In the gas phase, At has an electron affinity of 2.42 eV as a free atom. What is the electron affinity of Hg? It is zero or negative, since the atom doesn't bind an extra electron.